Na3SmBr6 (R-3), interstitial Na
functional: r²SCAN+rVV10 with HSE06 band edges
remark: further charges may be stable; 4f levels left out
trap level Et − Ev (+/0): 4.45 eV
trap depth Ec − Et (+/0): 1.14 eV

Sr₂Ag₂Ge (C2/c, No. 15)
functional: r2SCAN meta-GGA
average partial charge on strontium by Bader partitioning: 1.33 e
average partial charge on silver by Bader partitioning: -0.73 e
average partial charge on germanium by Bader partitioning: -1.19 e

Fe2Co4GaSi (R-3m)
functional: r2SCAN meta-GGA
optical reflectivity R at 450 nm: 55 %
optical reflectivity R at 550 nm: 65 %
optical reflectivity R at 633 nm: 56 %
optical reflectivity R at 650 nm: 55 %

RbCaBr₃(100) (Pnma, No. 62), top layer 2 Br, then Rb, from the bulk band edges
functional: r²SCAN+rVV10
surface electron affinity: 2.27 eV

cubic ZrO₂ (110)/low-pressure Mg₃BN₃ (101̄0)
functional: r²SCAN+rVV10 with HSE06 band edges
ΔEv (film relative to the substrate): -1.85 eV
ΔEc (film relative to the substrate): 0.564 eV

PuNBr (P4/nmm, No. 129)
functional: r²SCAN+rVV10
formation enthalpy: -1.76 eV atom⁻¹

Hg₂Ga₂I₇ (P1, No. 1)
functional: r²SCAN+rVV10
occupation n_5d per Hg atom: 10
mean energy of the filled mercury 5d states measured from the Fermi level: -6.24 eV
occupation n_4s per Ga atom: 1.1
mean energy of the filled gallium 4s states measured from the Fermi level: -8.03 eV
occupation n_4p per Ga atom: 1.8
occupation n_5p per I atom: 5.2

Na₂Cr₂PuS₆ (C2/m, No. 12)
functional: r2SCAN meta-GGA
hole eff. mass (b direction): 2.7 m_0
mh at 3° to [100]: 3.8 m_0
hole effective mass at 3° from the normal to the ab plane: 14 m_0

FeAsO₄ (Imma, No. 74)
functional: r²SCAN+U
formation enthalpy: -1.53 eV atom⁻¹
measured: FeAsO4 (P21/c): formation enthalpy = -899 kJ/mol (298.15 K, calorimetry)

Sc₄CuC₂Sb (P6̄m2, No. 187), indium substitutional on antimony, 1 out of 4
functional: r2SCAN meta-GGA
lattice parameter along the a axis: 3.391 Å
lattice constant c: 13.64 Å
⟨d⟩ from the doped site to its 12 NNs: 3.252 Å
ΔV_atom/V_atom: 0.555 %

C₈H₁₂BrN₃O₃S (P2₁, No. 4)
functional: r²SCAN+rVV10 shifted to the HSE06 gap
refractive index n (λ → ∞): 1.76
electronic part of the relative permittivity (εel): 3.10
refractive index at 589 nm: 1.80
long-wavelength birefringence: 0.215
double refraction for 589 nm light: 0.250
Abbe number: 26

LaPdPb(101̄0) (P6̄2m, No. 189), 6.7 Å slab
functional: r²SCAN+rVV10
surface energy σ: 1.25 J/m^2

LiReO₂F₄ (P4̄2₁m, No. 113)
functional: r²SCAN and r²SCAN+rVV10
remark: has imaginary modes
static dielectric constant ε0: 5.9

La₁₅GdO₂₄(110) (C2, No. 5), top layer LaO₂, then La₃O₄ and, on the other side, top layer O, then LaO
functional: r2SCAN meta-GGA
surface energy averaged over both terminations: 0.92 J/m^2
occupied surface-state energy relative to the VBM: 0.35 eV
surface LUMO depth below the bulk conduction band minimum: 0.47 eV
average tensile surface stress (τ11 + τ22)/2: 0.3 N/m

Ta₄Nb₃Au₂ (C2/m, No. 12)
functional: r2SCAN meta-GGA
formation enthalpy: -0.03 eV atom⁻¹

MgPt₅Ag₂ (I4/mmm, No. 139)
functional: r2SCAN meta-GGA
EFG Vzz (Mg): -0.34 ×10²¹ V/m²
quadrupole asymmetry parameter for magnesium: 0.00
magnitude of e²qQ/h at the Mg site: 1.61 MHz
position of the highest-frequency peak in the magnesium NQR spectrum: 0.484 MHz
EFG Vzz (Ag): -2.45 ×10²¹ V/m²
quadrupole asymmetry parameter for silver: 0.00

LaCu₂Zn (R3m, No. 160)
functional: r2SCAN meta-GGA
magnitude of e²qQ/h at the Zn site: 14.2 MHz
position of the highest-frequency peak in the zinc NQR spectrum: 4.27 MHz

CsNa₂TaO₄ (I4̄2m, No. 121)
functional: r²SCAN shifted to the HSE06 gap
E_onset (direct absorption, α = 1/μm): 6.12 eV
calculated onset–gap separation (E_onset − E_gap): 0.80 eV
E_onset (direct absorption, α = 10/μm): 7.19 eV
direct optical absorption coefficient α at λ = 589 nm: 0.00 per μm
maximum theoretical PV efficiency for a 0.5-micrometer-thick absorber (direct absorption only): 0.0 %

CeSeF (P4/nmm)
functional: r2SCAN meta-GGA
formation enthalpy: -3.23 eV atom⁻¹

CaCrO₃ (P1̄, No. 2)
functional: r²SCAN+U shifted to the HSE06 gap
589 nm refractive index for polarization 55° off the c-axis: 2.10
refractive index at 589 nm for light polarized at 12° to b: 2.41
index of refraction at 33° to the a-axis for a wavelength of 589 nm: 2.65

La₄HfAs₅ (I4, No. 79)
functional: r2SCAN meta-GGA
density of states within about 0.2 eV of the Fermi energy: 0.234 states/eV per atom

Ag₂CdGeTe₄ (I4̄, No. 82), temperature: 300
functional: Boltzmann equation in PET-OMAD, on a structure that the potential relaxed and DFT didn't
average phonon thermal conductivity at 300 K from Boltzmann transport with an ML potential: 1.21 W/(m K)
lattice contribution to the thermal conductivity at 300 K, maximum over all directions (Boltzmann transport, machine-learnt potential): 1.22 W/(m K)
lattice thermal conductivity along the least conductive direction at 300 K (BTE, machine-learned potential): 1.18 W/(m K)
ratio of largest to smallest principal lattice thermal conductivity at 300 K from the phonon Boltzmann equation with a machine-learnt potential: 1.03
average lattice thermal conductivity without isotope scattering at 300 K from the Boltzmann transport equation with a machine-learned interatomic potential: 1.22 W/(m K)
mean ratio of phonon linewidth to phonon frequency at 300 K from the Boltzmann equation with MLIP force constants: 4.12 %

SrAl₇ (Fm3̄m, No. 225)
functional: r2SCAN meta-GGA
mean atomic volume: 19.1 Å3/atom

Sc₃RuPt₂Ga₃ (P6̄2m, No. 189)
functional: r2SCAN meta-GGA
average partial charge on scandium by Bader partitioning: 1.62 e
average partial charge on ruthenium by Bader partitioning: -1.14 e
average partial charge on platinum by Bader partitioning: -1.79 e
average partial charge on gallium by Bader partitioning: -0.04 e

Ca2MnIr4P3 (P-4m2)
functional: r2SCAN meta-GGA
density of states at the Fermi energy including spin-orbit interaction: 0.35 per eV per atom
cohesive energy with SOC: 5.18 eV atom⁻¹

La₅Sn₂N₂ (P4/mmm, No. 123)
functional: r²SCAN+rVV10
unscreened Drude plasma frequency ħω_p: 2.17 eV
minimum principal-axis bare plasma energy ħω_p,min: 1.43 eV
lowest plasmon energy: 11.37 eV
percentage of solar radiation absorbed by an opaque slab: 59 %
fraction of daylight transmitted by a 10-nm-thick film: 30 %
spectral extent of optical hyperbolicity: 0.00 eV

C₄H₅NO₃ (P2₁2₁2₁, No. 19), at 1 gigapascals
functional: r²SCANh
calculated lowest direct band-gap energy E_dir: 5.503 eV

Mo₄ZnGaC₂ (P6̄m2, No. 187)
functional: r2SCAN meta-GGA
EFG Vzz (Zn): -5.80 ×10²¹ V/m²
quadrupole asymmetry parameter for zinc: 0.00
magnitude of e²qQ/h at the Zn site: 17.1 MHz
position of the highest-frequency peak in the zinc NQR spectrum: 5.13 MHz
EFG Vzz (Ga): -12.3 ×10²¹ V/m²
quadrupole asymmetry parameter for gallium: 0.00

Sc₄Ru₃Ag (P4/mmm, No. 123)
functional: r2SCAN meta-GGA
ε1 at 633 nm: -3.5
imaginary dielectric function ε2(633 nm): 16

ordered KHg₀.₅Cd₀.₅Br₃ (R3, No. 146)
functional: r²SCAN+rVV10
calculated minimum vertical gap between the valence and conduction bands: 1.28 eV
calculated band-gap energy (incl. SOC): 1.23 eV

MnNi6As (P4/mmm)
functional: r2SCAN meta-GGA
lightness in the CIE L*a*b* color space: 84
a* value: -3
colour coordinate b*: 6
CIELAB chroma C*: 7

amorphous Co55Fe24B21
functional: r2SCAN meta-GGA
remark: a learned potential made the glass
mass density ρm: 8.027 g cm⁻³
average coordination number Z: 12.245
mean bond length: 2.419 Å
per-atom formation energy: 0.000 eV atom⁻¹